Q: What does r2SCAN+rVV10 give for Cs2Rb3InBr6 (C2/m)?
A: The nearest-neighbour bond length d(Rb–Br) is 3.37 Å, the nearest-neighbour bond length d(In–Br) is 3.38 Å and the nearest-neighbour bond length d(Cs–Br) is 3.52 Å.

Q: What does DFT (LDA) give for VWN (#156)?
A: The formation energy per atom is -0.9 eV atom⁻¹.

Q: What does r2SCAN+U+rVV10 give for RbHgFe2Br8 (P-1)?
A: The E_hull is 70 meV atom⁻¹, the calculated density is 4.30 g/cc and the formation enthalpy with spin-orbit coupling is -0.845 eV atom⁻¹.

Task: estimate the DFT-r2SCAN result for recoil-free γ-ray resonance absorption by tin-119 in Sn4Zn2Li3 (#194).
Answer: average Mössbauer isomer shift (IS) referenced to CaSnO3 or SnO2 1.99 mm/s

Task: estimate the DFT-r2SCAN result for IrGdBa3O6 (#167).
Answer: Gd spin moment magnitude (with SOC) 6.82 Bohr magnetons

Task: estimate the MS2 result for vanadium oxymonochloride (VOCl) (#59).
Answer: V/N 18 Å^3/atom
In experiments on it, the volume is 16.44 Å³/atom (diffraction).

Q: What does r2SCAN+U give for PuGeF7 (#4)?
A: The calculated energy band gap is 1.9 eV.

Task: estimate the DFT-r2SCAN result for Ta2Ni2AlIn (P-4m2).
Answer: calculated energy band gap 0.3 eV

Q: What does r2SCAN+U give for Mo2CaO4 (#62)?
A: The bulk elastic modulus is 167 GPa.

Q: What does DFT-r2SCAN give for GaIn5Mg (#123)?
A: The Im ε_inter at ħω = 3 eV is 6.3 and the Im ε_inter at ħω = 5 eV is 1.3.

Task: estimate the DFT-r2SCAN result for In2Ca5P6 (#55) (at 300 K).
Answer: lattice thermal conductivity 2.9 W/m·K, phonon thermal conductivity of the isotopically pure crystal 2.9 W/m·K, phonon thermal conductivity κph in grains of size 100 nm 2.0 W/m·K, lattice thermal diffusivity 1.7 mm²/s, constant-volume volumetric heat capacity ρc_v 1.63 MJ/(m³ K) and specific-heat-weighted anharmonic phonon linewidth in percent of frequency 1.7

Task: estimate the DFT-HSE06 result for FeSrSi4O10 (#130).
Answer: size of the largest magnetic moment inside any iron atomic sphere 3.46 Bohr magnetons

Q: What does LMBJ give for Li4CaP2 (#166)?
A: The directionally averaged hole effective mass (harmonic mean) is 0.516 m₀.

Q: What does r2SCAN+rVV10 with HSE06 band edges give for In(Cd) in CdAg2SiTe4 (#121) (in the growth that favours it most)?
A: The defect formation energy at mid-gap is 0.66 eV.

Q: What does r2SCAN+rVV10 shifted to the HSE06 gap give for C6H12O4 (#13)?
A: The long-wavelength limit of the optical refractive index n∞ is 1.57, the high-frequency relative permittivity is 2.46, the n(589 nm) is 1.58, the birefringence Δn at long wavelengths is 0.086, the birefringence at 589 nm is 0.090 and the Abbe coefficient is 78.

Q: What does r2SCAN with HSE06 band edges give for F on O's site in Sm(IO3)3 (P21/c) (site 4e at 0.36 0.66 0.05)?
A: The number of singly occupied orbitals in the +1 charge state is 0.00, the number of singly occupied orbitals in the 0 charge state is 1 and the number of singly occupied orbitals in the -1 charge state is 0.00.

Task: estimate the DFT-r2SCAN result for TiZr2C3 (#164).
Answer: ρλ along the worst axis 29.5 ×10⁻¹⁶ Ω m²

Q: What does r2SCAN+rVV10 with HSE06 band edges give for an I4/mmm Cs2HgO2(101)/Pnma strontium hafnate (010) stack, fit 2?
A: The valence band offset (film relative to the substrate) is -0.561 eV and the conduction band offset (film relative to the substrate) is -2.90 eV.

Q: What does DD-RSH-CAM give for Na(W) in tungstenite (tungsten(IV) sulfide) (#194)?
A: The zero-phonon energy for hole capture at a centre of charge -2 is 1.06 eV, the reorganisation energy λ for hole capture by a centre of charge -2 is 0.04 eV, the peak emission energy Eem for hole capture at charge -2 (if radiative) is 1.02 eV and the free-to-bound emission linewidth at 300 K (hole capture in charge state -2) is 0.11 eV.

Q: What does DFT-r2SCAN give for La4SiO8 (#62)?
A: The ωLO,max is 904 cm^-1.

Q: What does r2SCAN+U give for ScTiO3 (R-3)?
A: The single-crystal elastic constant C15 is 17.0 GPa.

Q: What does DFT-r2SCAN give for P in place of Si at the interface of C49-TiSi2(021) on Si(110) (1.19×10¹⁴ per cm²) (remark: an idealized interface; this method failed its lab check)?
A: The dopant-induced shift of the electron Schottky barrier is 0.01 eV.

Task: estimate the PET-OMAD-S (machine-learned potential) result for ordered NaLiMg0.5Zn0.5Te2 (#8) (+2.4% uniaxial strain along [010]).
Answer: strain energy 1.798 meV atom⁻¹ and uniaxial normal stress (compression negative) 0.910 GPa

Task: estimate the DFT-r2SCAN result for GaCa6Si2 (#71).
Answer: ρλ along the worst axis 76.1 ×10⁻¹⁶ Ω m² and spin polarisation of the current -23 %